PET-OMAD-S (machine-learned potential) run on CaBGeH (P3m1, no. 156) finished: elastic stiffness constant C44 = 59.93 GPa, Poisson's ratio νH in the Hill approximation = 0.142, vL (polycrystal) = 6.754 km s⁻¹, transverse sound velocity vt of the polycrystalline aggregate = 4.364 km s⁻¹, Debye temperature ΘD from the average sound velocity = 608.4 K
DFT-PBEsol run on half-Heusler TaFeSb finished: elastic stiffness constant C44 = 80.90 GPa, Poisson's ratio νH in the Hill approximation = 0.287, vL (polycrystal) = 5.243 km s⁻¹, transverse sound velocity vt of the polycrystalline aggregate = 2.865 km s⁻¹, Debye temperature ΘD from the average sound velocity = 369.8 K
PET-OMAD-S (machine-learned potential) run on NiAl3 (P-6m2) finished: elastic stiffness constant C44 = 31.91 GPa, Poisson's ratio νH in the Hill approximation = 0.350, vL (polycrystal) = 6.191 km s⁻¹, transverse sound velocity vt of the polycrystalline aggregate = 2.977 km s⁻¹, Debye temperature ΘD from the average sound velocity = 411.7 K
PET-OMAD-S (machine-learned potential) run on hexagonal close-packed Y finished: elastic stiffness constant C44 = 21.27 GPa, Poisson's ratio νH in the Hill approximation = 0.252, vL (polycrystal) = 3.708 km s⁻¹, transverse sound velocity vt of the polycrystalline aggregate = 2.136 km s⁻¹, Debye temperature ΘD from the average sound velocity = 224.0 K [observed: C44 = 24.3 GPa (single crystal), Poisson's ratio = 0.258 (hcp), longitudinal speed of sound = 4.38 km/s, transverse speed of sound = 2.52 km/s, Debye temperature = 248 K (calorimetric, low-temperature limit)]
PET-OMat-S (machine-learned potential) run on SnZn2SeTe2 (P-3m1) finished: elastic stiffness constant C44 = 20.89 GPa, Poisson's ratio νH in the Hill approximation = 0.327, vL (polycrystal) = 3.463 km s⁻¹, transverse sound velocity vt of the polycrystalline aggregate = 1.755 km s⁻¹, Debye temperature ΘD from the average sound velocity = 200.3 K
PET-OMat-S (machine-learned potential) run on Hf2TiCN2 (P3m1, no. 156) finished: elastic stiffness constant C44 = 170.9 GPa, Poisson's ratio νH in the Hill approximation = 0.225, vL (polycrystal) = 6.455 km s⁻¹, transverse sound velocity vt of the polycrystalline aggregate = 3.847 km s⁻¹, Debye temperature ΘD from the average sound velocity = 564.9 K
MACE-MPA-0 (machine-learned potential) run on NbTa2VC4 (P4/mmm, no. 123) finished: elastic stiffness constant C44 = 162.8 GPa, Poisson's ratio νH in the Hill approximation = 0.253, vL (polycrystal) = 7.581 km s⁻¹, transverse sound velocity vt of the polycrystalline aggregate = 4.360 km s⁻¹, Debye temperature ΘD from the average sound velocity = 653.0 K
DFT-PBEsol run on SnSi3 (P3m1, no. 156), (0001) in-plane biaxial strain of -1% finished: elastic stiffness constant C44 = 34.94 GPa, E_strained − E_unstrained = 2.607 meV atom⁻¹, avg. in-plane stress (+ = tension) = -1.757 GPa, Poisson's ratio νH in the Hill approximation = 0.285, vL (polycrystal) = 5.971 km s⁻¹, transverse sound velocity vt of the polycrystalline aggregate = 3.273 km s⁻¹
PET-MAD-S 1.6 (machine-learned potential) run on Ti3WAl2C2 (P3m1, no. 156) finished: elastic stiffness constant C44 = 130.6 GPa, Poisson's ratio νH in the Hill approximation = 0.187, vL (polycrystal) = 7.003 km s⁻¹, transverse sound velocity vt of the polycrystalline aggregate = 4.344 km s⁻¹, Debye temperature ΘD from the average sound velocity = 597.1 K
PBE+D3(BJ) run on GaBNAs (P-6m2, no. 187), (0001) in-plane biaxial strain of -0.5% finished: elastic stiffness constant C44 = 5.66 GPa, E_strained − E_unstrained = 1.510 meV atom⁻¹, Poisson's ratio νH in the Hill approximation = 0.271
PET-OMAD-S (machine-learned potential) run on AgAl (P-3m1) finished: elastic stiffness constant C44 = 10.45 GPa, Poisson's ratio νH in the Hill approximation = 0.407, vL (polycrystal) = 4.263 km s⁻¹, transverse sound velocity vt of the polycrystalline aggregate = 1.685 km s⁻¹, Debye temperature ΘD from the average sound velocity = 224.4 K
DFT-PBEsol run on CsCl-type LaTl (Pm-3m) finished: elastic stiffness constant C44 = 30.46 GPa, Poisson's ratio νH in the Hill approximation = 0.365
PET-OMat-S+D3(BJ) (machine-learned potential) run on ScInN2 (P3m1, no. 156) finished: elastic stiffness constant C44 = 48.07 GPa, Poisson's ratio νH in the Hill approximation = 0.342, vL (polycrystal) = 6.150 km s⁻¹, transverse sound velocity vt of the polycrystalline aggregate = 3.014 km s⁻¹, Debye temperature ΘD from the average sound velocity = 409.3 K
PET-OMat-S (machine-learned potential) run on MnCd2ZnO4 (P3m1, no. 156) finished: elastic stiffness constant C44 = 22.55 GPa, Poisson's ratio νH in the Hill approximation = 0.386, vL (polycrystal) = 4.878 km s⁻¹, transverse sound velocity vt of the polycrystalline aggregate = 2.101 km s⁻¹, Debye temperature ΘD from the average sound velocity = 285.6 K
DFT-PBEsol run on antifluorite Li2Se, pressure: 6 GPa finished: elastic stiffness constant C44 = 35.81 GPa, Poisson's ratio νH in the Hill approximation = 0.267, vL (polycrystal) = 5.458 km s⁻¹, transverse sound velocity vt of the polycrystalline aggregate = 3.078 km s⁻¹, Debye temperature ΘD from the average sound velocity = 410.6 K
PET-OMAD-S (machine-learned potential) run on CdHgTe2 (R3m, no. 160) finished: elastic stiffness constant C44 = 8.73 GPa, Poisson's ratio νH in the Hill approximation = 0.376, vL (polycrystal) = 2.778 km s⁻¹, transverse sound velocity vt of the polycrystalline aggregate = 1.239 km s⁻¹, Debye temperature ΘD from the average sound velocity = 127.9 K